[r²SCAN] copper germanium sulphide [No. 44]: ZPE-induced relative change in equilibrium volume = 0.68 % of volume, V(300 K) = 18.55 Å³/atom, mass density at 300 K = 4.42 g/cm3, static bulk modulus = 81 GPa, bulk modulus at 0 K = 79 GPa, bulk modulus at 300 K = 77 GPa [experimental value: Cu2GeS3 (cubic, F-43m): density = 4.45 g/cm³ (experimental, not X-ray)]
[r²SCAN] D022 titanium trialuminide: ZPE-induced relative change in equilibrium volume = 0.67 % of volume, V(300 K) = 15.84 Å³/atom, mass density at 300 K = 3.38 g/cm3, static bulk modulus = 115 GPa, bulk modulus at 0 K = 113 GPa, bulk modulus at 300 K = 111 GPa [experimental value: density = 3.4 g/cm³, bulk modulus = 105.6 GPa (tI8, polycrystal, average of single-crystal constants)]
[r²SCAN] oP10-chromium tetraboride: ZPE-induced relative change in equilibrium volume = 1.10 % of volume, V(300 K) = 7.39 Å³/atom, mass density at 300 K = 4.28 g/cm3, static bulk modulus = 273 GPa, bulk modulus at 0 K = 263 GPa, bulk modulus at 300 K = 261 GPa [experimental value: density = 4.25 g/cm³ (theoretical density), bulk modulus = 232 GPa; CrB4 (Immm): volume = 7.45 Å³/atom (diffraction)]